Simulation summary

(100) Fe2NiGa surface [I4/mmm], 6.9 Å thick layer by DFT-PBEsol → magnetic moment per atom 1.3 μ_B/atom
Ag2MnAuCl6 [P1] by r2SCAN+U+rVV10 → magnetic moment per atom 0.4 μ_B/atom
BaCr2As2 [I4/mmm] by DFT (r2SCAN) → magnetic moment per atom 0.0 μ_B/atom
RbLiRuO4 [P63] by DFT (r2SCAN) → magnetic moment per atom 0.0 μ_B/atom
Li4RhAu6Ge6 [Im-3m] by DFT-PBEsol → magnetic moment per atom 0.0 μ_B/atom
Mn16Si15O45(CO3) [P1] by r2SCAN+U → magnetic moment per atom 0.0 μ_B/atom
FeNi3 [Pmmm] by DFT (r2SCAN) → magnetic moment per atom 1.3 μ_B/atom; vs observed: FeNi3 (Cu3Au type, Pm-3m): saturation moment per atom 1.2 μB (0 K, ordered state)
CsTa3Ni4Sb2 [P4/nmm] by r2SCAN+rVV10 → magnetic moment per atom 0.0 μ_B/atom
BaScPuO6 [P-31c] by r2SCAN+U → magnetic moment per atom 0.1 μ_B/atom
Na3TlO2 [Pnma] by DFT (r2SCAN) → magnetic moment per atom 0.0 μ_B/atom
FePt3 [I4/mmm] by DFT-PBEsol → magnetic moment per atom 0.9 μ_B/atom; vs observed: Fe0.25Pt0.75 (alloy, Fm-3m): saturation moment per atom 0.94 μB (4.2 K, magnetization)
UB4 [P4/mbm] by HSEsol → magnetic moment per atom 0.0 μ_B/atom
NiGa2ZrN4 [Pmmm] by DFT (r2SCAN) (remark: the magnetic order is undecided) → magnetic moment per atom 0.1 μ_B/atom
Y4N3 [R-3m] by r2SCAN+rVV10 → magnetic moment per atom 0.0 μ_B/atom
PtAu3Ga2 [Cmc21] by DFT (r2SCAN) → magnetic moment per atom 0.0 μ_B/atom
cubic K3AlF6 by DFT (r2SCAN) → magnetic moment per atom 0.0 μ_B/atom
Fe2Co2Al7 [C2/m] by rSCAN → magnetic moment per atom 0.5 μ_B/atom
Mn2Ni2Au [P4/mbm], lattice parameters set to Ti2Ni2Au values by hybrid DFT (HSE06) → magnetic moment per atom 1.9 μ_B/atom
FeCo5Ni2 [I4/mmm] by DFT (r2SCAN) → magnetic moment per atom 1.7 μ_B/atom
CdSn2Te [I-42d] by r2SCAN+rVV10 → magnetic moment per atom 0.0 μ_B/atom
TiTaMn4 [F-43m] by DFT (r2SCAN) → magnetic moment per atom 0.0 μ_B/atom
forsterite (Mg2SiO4) [Pnma] by r2SCAN0 → magnetic moment per atom 0.0 μ_B/atom
Na3CuO2 [Ibam] by DFT (r2SCAN) → magnetic moment per atom 0.0 μ_B/atom
RbCaPuBr6 [P-31c] by r2SCAN+rVV10 → magnetic moment per atom 0.6 μ_B/atom
KEuP3O9 [P-6c2] by DFT (r2SCAN) → magnetic moment per atom 0.5 μ_B/atom
Cu2Te2O5Cl2 [P-4] by DFT (r2SCAN) → magnetic moment per atom 0.0 μ_B/atom
LiSb2 [Fm-3m] by r2SCAN+rVV10 → magnetic moment per atom 0.0 μ_B/atom
Mn2CoSn [F-43m], under uniaxial strain of -2.4% in the [111] direction by revTPSS → magnetic moment per atom 2.0 μ_B/atom; vs observed: unstrained Mn2CoSn (F-43m): saturation moment per atom 0.745 μB (polycrystal, 5 K, SQUID)
CuAu6Zn2 [P42/mnm] by DFT (r2SCAN) → magnetic moment per atom 0.0 μ_B/atom
La5SnSi2 [I4/mcm] by DFT (r2SCAN) → magnetic moment per atom 0.1 μ_B/atom
Sr4LaCo5O15 [C2] by r2SCAN+U → magnetic moment per atom 0.0 μ_B/atom
half-Heusler TaCoSn [F-43m] by DFT (r2SCAN) → magnetic moment per atom 0.0 μ_B/atom